{"formula": "SrAg2In", "sg": "P63/mmc", "xc": "DFT (r2SCAN)", "rigidity modulus [GPa]": 20.3, "Young's modulus [GPa]": 51.6, "Poisson ratio": 0.27, "D_calc [g/cm^3]": 6.65, "bulk modulus of elasticity [GPa]": 30.7, "universal elastic anisotropy index": 1.3}
{"formula": "Pb4SeTe3", "sg": "Pmmm", "xc": "DFT (r2SCAN)", "cell parameter a [angstrom]": 4.556, "lattice parameter b [angstrom]": 6.463, "unit-cell parameter c [angstrom]": 9.123}
{"formula": "Ba4BiTe2Br", "sg": "I4/mmm", "xc": "r²SCAN+rVV10", "Pugh's ductility index (B/G)": 1.73, "P-wave velocity V_P [km s⁻¹]": 3.11, "shear-wave speed c_s [km s⁻¹]": 1.78, "v_m [km s⁻¹]": 1.98, "Θ_D [K]": 168, "κ_ph,min [W m-1 K-1]": 0.30}
{"formula": "zinc-blende BeTe", "xc": "HSE06+D3", "formation enthalpy [eV/atom]": -0.45}
{"formula": "TaFe5Al4", "sg": "P4/mmm", "xc": "r²SCAN + SOC", "magnetic anisotropy constant K [MJ/m³]": 0.42, "magneto-crystalline anisotropy energy E_MCA [meV per magnetic atom]": 0.067}
{"formula": "InSb2Te", "sg": "P4/mmm", "xc": "r²SCAN+rVV10", "bare plasma frequency ω_pl [eV]": 7.96, "root-mean-square Fermi velocity [×10⁵ m/s]": 13.3, "bulk resistivity × electron mean free path [×10⁻¹⁶ Ω m²]": 10.7, "minimum plasma energy ħω_p [eV]": 7.67, "maximum plasma energy ħω_p [eV]": 8.50, "figure of merit ρλ along the optimal transport axis [×10⁻¹⁶ Ω m²]": 9.61}
{"formula": "Al3Ga3PAs5", "sg": "R3", "xc": "DFT (r2SCAN)", "formation enthalpy [eV/atom]": -0.54}
{"formula": "A-type Dy2O3", "xc": "DFT (r2SCAN)", "high-frequency relative permittivity": 4.17, "ionic contribution to the dielectric constant": 14.5, "refractive index (RI)": 2.04, "refractive index anisotropy (Δn)": 0.041, "reflectance R (hν < E_g)": 0.117, "α_e [Å³ per formula unit]": 8.24, "measured": "Dy2O3 (Ia-3): refractive index 1.9757 (single crystal, at 589.3 nm, small-prism refractometry); Dy2O3 (phase not stated): electronic permittivity 3.42 (optical-region permittivity, evaporated thin film, amorphous or polycrystalline)"}
{"formula": "Ge5Te6", "sg": "R-3m", "xc": "r²SCAN+rVV10", "electronic DOS in a window of about ±0.4 eV centered on the Fermi energy [states/eV per atom]": 0.453}
{"formula": "BaAg2SiTe3S", "sg": "Cm", "xc": "r²SCAN + SOC", "remark": "The undoped crystal's own electrons and holes change the coefficient by 10 μV/K or more up to 10¹⁸ per cm³ at 900 K, and the second set's often at heavier doping and lower temperature too. Those values hang on the gap, and on giving electrons and holes the same relaxation time. r2SCAN usually makes a gap too narrow. HSE06 gives these bands a gap of 1.28 eV", "S_undoped(600 K) [μV K⁻¹]": -6, "S_undoped(900 K) [μV K⁻¹]": -32}
{"formula": "ZrNbV2N4", "sg": "P4/mmm", "xc": "PET-OMat-S (machine-learned potential)", "lowest optical phonon frequency at Γ (imaginary shown as negative) [cm^-1]": -48.01}
{"formula": "CaAl2Te4", "sg": "I422", "case": "+1% biaxial strain in the (110) plane", "xc": "hybrid DFT (HSE06)", "theoretical band gap [eV]": 2.06}
{"formula": "Ag3GeSe2S2", "sg": "C2", "xc": "DFT (r2SCAN)", "EFG V_zz (Ge) [×10²¹ V/m²]": -0.59, "asymmetry parameter of the electric field gradient at Ge": 0.89, "magnitude of C_Q(Ge) [MHz]": 2.78, "highest Ge NQR frequency [MHz]": 0.431, "EFG V_zz (Se) [×10²¹ V/m²]": 26.7, "asymmetry parameter of the electric field gradient at Se": 0.12}
{"formula": "CdPo", "sg": "F-43m", "xc": "hybrid DFT (HSE06)", "theoretical smallest direct gap [eV]": 0.14}
{"formula": "FrAuPo", "sg": "Pmma", "xc": "r²SCAN + SOC", "spin splitting ΔE_VB [meV]": 0.00, "valence-band spin-splitting coefficient α [eV Å]": 0.00, "spin-splitting energy ΔE (CB) [meV]": 0.00, "spin-splitting coefficient α_CB [eV Å]": 0.00}
{"formula": "WSI", "sg": "F-43m", "xc": "DFT (r2SCAN)", "formation enthalpy [eV/atom]": -0.51}
{"formula": "Sc12Co5Al", "sg": "Immm", "xc": "DFT (r2SCAN)", "total magnetic moment per atom [μB/atom]": 0.00}
{"formula": "Sr3LaIr8", "sg": "R3m", "xc": "DFT (r2SCAN)", "total magnetic moment per atom [μB/atom]": 0.13}
{"formula": "Cd3Zn3S2Te4", "sg": "P3m1", "case": "+1.12% shear strain between [1-100] and [0001]", "xc": "GW (G0W0 from r²SCAN)", "theoretical smallest direct gap [eV]": 1.011}
{"formula": "Cd3Hg3Se5Te", "sg": "P3m1", "case": "-1.5% biaxial strain in the (10-10) plane, other dimensions held", "xc": "Stillinger-Weber (force field)", "strain energy per atom [meV per atom]": 4.834, "direction-averaged in-plane stress σ_ip (positive for tension) [GPa]": -1.837}
{"formula": "Sc2Zn3Ga2", "sg": "C2/m", "xc": "DFT (r2SCAN)", "interband imaginary permittivity ε″ at 0.5 eV": 47, "interband imaginary permittivity ε″ at 0.75 eV": 31, "interband imaginary permittivity ε″ at 1 eV": 27, "interband imaginary permittivity ε″ at 1.25 eV": 26, "interband imaginary permittivity ε″ at 1.5 eV": 22, "interband imaginary permittivity ε″ at 2 eV": 20}
{"formula": "EuPuN2", "sg": "R-3m", "xc": "DFT (r2SCAN)", "total magnetic moment per atom [μB/atom]": 2.75}
{"formula": "Pd2CuAu", "sg": "R3m", "xc": "DFT (r2SCAN)", "C_abs/V of a small sphere in water (400–700 nm) [μm²/μm³]": 19, "C_abs/V of a small sphere in water (700–1350 nm) [μm²/μm³]": 4.3}
{"formula": "LaIrPtSi2", "sg": "P4/nmm", "xc": "DFT (r2SCAN)", "remark": "metallic, and in good metals electrons carry most of the heat", "Pugh's ductility index (B/G)": 1.90, "P-wave velocity V_P [km s⁻¹]": 5.10, "shear-wave speed c_s [km s⁻¹]": 2.84, "v_m [km s⁻¹]": 3.16, "Θ_D [K]": 360, "κ_ph,min [W m-1 K-1]": 0.88}
{"formula": "Zn2(SeO3)F2", "sg": "Pnma", "case": "at 600 K", "xc": "DFT (r2SCAN)", "cutoff frequency for 50% of the phonon heat transport in 100 nm grains [cm^-1]": 59, "cutoff frequency for 90% of the phonon heat transport in 100 nm grains [cm^-1]": 384}
{"formula": "tetragonal Ruddlesden–Popper La4Ni3O10", "case": "(103) slab, NiO-terminated, with O beneath and, on the other side, O-terminated, with NiO beneath", "xc": "DFT (r2SCAN)", "surface energy averaged over both terminations [J/m^2]": 1.36, "isotropic part of the mean tensile surface stress [N/m]": 0.9}
{"formula": "diopside (CaMgSi2O6)", "case": "Ca vacancy, in the growth that favours it most", "xc": "r²SCAN with HSE06 band edges", "energy of defect formation with the Fermi level at the gap centre [eV]": 0.37}
{"formula": "GaRuSbO6", "sg": "P4_2nm", "case": "at 300 K", "xc": "DFT (r2SCAN)", "median mean free path of heat carriers [nm]": 90, "median v_g (heat carriers) [km s⁻¹]": 3.9, "median τ_ph (heat carriers) [ps]": 18}
{"formula": "FeCo4Ni", "sg": "P6/mmm", "xc": "DFT (r2SCAN)", "cell volume per atom [A^3/atom]": 11.1}
{"formula": "Ba2RhCuGa6", "sg": "R-3m", "xc": "DFT (r2SCAN)", "cell volume per atom [A^3/atom]": 22.0}
{"formula": "C10H8CdN2O4S", "sg": "P-421m", "xc": "r²SCAN+rVV10", "splitting of the top two valence bands [eV]": 0.00}
{"formula": "Rh4Sn3Te", "sg": "Pm", "xc": "DFT (r2SCAN)", "elastic stiffness C46 [GPa]": -0.1}